| crystal | symmetry | expt. | functional | result |
|---|---|---|---|---|
| 2H-WSeS | No. 186 | WSeS (alloy, P63/mmc): optical gap = 1.77 eV (1 layer, micro-photoluminescence peak) | r²SCANh | calculated direct band gap 2.20 eV; mass density 8.10 g cm⁻³; energy relative to competing phases 9 meV atom⁻¹ |
| GaSbO4 | I41md | GaSbO4 (tetragonal, P42/mnm): density = 6.57 g/cm³ (powder, from lattice parameters, X-ray density) | DFT-HSE06 | calculated direct band gap 2.94 eV; mass density 6.60 g cm⁻³; energy relative to competing phases -102 meV atom⁻¹ |
| RbScTe2 | No. 164 | - | DFT-HSE06 | calculated direct band gap 1.93 eV |
| Cu(NO3)2 | No. 14 | - | r²SCAN+rVV10 | calculated direct band gap 1.58 eV |
| Hg3Ge3Si5O17 | No. 5 | - | DFT-HSE06 | calculated direct band gap 2.56 eV |
| Sr2As2O3Se2 | No. 15 | - | DFT-HSE06 | calculated direct band gap 2.97 eV |
| lithium azide (LiN3) | C2/m | density = 1.83 g/cm³ (monoclinic) | DFT-HSE06 | calculated direct band gap 5.60 eV; mass density 1.84 g cm⁻³; energy relative to competing phases 89 meV atom⁻¹ |
| chalcopyrite CdGeAs2 | I-42d | band gap = 0.53 eV (chalcopyrite, 298 K) | DFT-HSE06 | calculated direct band gap 0.44 eV |
| Li2SnGeS4 | No. 8 | - | r²SCAN+rVV10 | calculated direct band gap 2.37 eV |
| cubic K2TeBr6 | No. 225 | - | DFT-HSE06 | calculated direct band gap 2.73 eV |
| LiAuGeO4 | No. 15 | - | DFT-HSE06 | calculated direct band gap 2.91 eV |
| Ca2SnO4 | No. 55 | band gap = 5.05 eV | DFT-HSE06 | calculated direct band gap 4.57 eV; calculated band gap including spin-orbit coupling 4.50 eV |